Computed values

antifluorite Rb2Te (Fm-3m) | PET-OMAD-S (machine-learned potential) | volume: 49.9 A^3/atom
Mg3ZrHg5 (I4mm) | r2SCAN+rVV10 | volume: 20.4 A^3/atom
LiGeBr3 (R-3) | GGA-PBEsol | volume: 25.9 A^3/atom
LiLaBi2 (P4/nmm) | r²SCAN | volume: 28.6 A^3/atom
hcp zirconium, at 2 GPa | optB86b-vdW | volume: 22.4 A^3/atom [experiment: Zr (P63/mmc) at ambient pressure: volume 23.28 Å³/atom (diffraction)]
fluorite-type tin dioxide | GGA-PBEsol | volume: 11.0 A^3/atom [experiment: SnO2 (P42/mnm): volume 11.92 Å³/atom (diffraction)]
orthorhombic perovskite iron(II) titanate | r2SCAN+U | volume: 10.1 A^3/atom [experiment: FeTiO3 (R-3): volume 10.53 Å³/atom (diffraction)]
plattnerite (lead dioxide) | PET-OMAD-S (machine-learned potential) | volume: 14.3 A^3/atom [experiment: volume 13.88 Å³/atom (diffraction)]
ordered Mg0.5Zn0.5Te (P63mc) | PET-OMAD-S+D3(BJ) (machine-learned potential) | volume: 29.4 A^3/atom
aluminum antimonide (F-43m) | PBE+SOC | volume: 30.3 A^3/atom [experiment: volume 28.86 Å³/atom (diffraction)]
Ca3GeN (Pm-3m) | r²SCAN | volume: 22.0 A^3/atom [experiment: volume 21.53 Å³/atom (diffraction)]
CsMn3CoP3 (Pmm2) | r²SCAN | volume: 19.8 A^3/atom
CaNi3ZnIn (P-62m) | r²SCAN | volume: 16.0 A^3/atom
tungsten phosphide (I41md) | GGA-PBEsol | volume: 14.3 A^3/atom [experiment: WP (Pnma): volume 14.39 Å³/atom (diffraction)]
Li2Ge3ON4 (Cm) | r²SCAN | volume: 10.9 A^3/atom
rhombohedral sodium azide, -1.6% biaxial strain in the (0001) plane | LDA | volume: 13.1 A^3/atom
T2-phase sodium niobate | r²SCAN | volume: 11.9 A^3/atom [experiment: NaNbO3 (Pbcm): volume 11.92 Å³/atom (diffraction)]
NbON (I41md) | r2SCAN+rVV10 | volume: 13.1 A^3/atom [experiment: NbON (P21/c): volume 10.65 Å³/atom (diffraction)]
Ti3Ir2Si3 (Cmcm) | r²SCAN | volume: 14.8 A^3/atom
NaY2NbO6 (P21/c) | r²SCAN | volume: 12.7 A^3/atom
Li2AuSb (F-43m) | GGA-PBE | volume: 18.0 A^3/atom [experiment: volume 16.71 Å³/atom (diffraction)]
L10 titanium aluminide, at 10 GPa | GGA-PBEsol | volume: 14.7 A^3/atom
2H-AgCoO2 (P63/mmc) | LDA | volume: 10.3 A^3/atom
lutetium arsenate (I41/amd) | GGA-PBEsol | volume: 12.7 A^3/atom [experiment: volume 12.53 Å³/atom (diffraction)]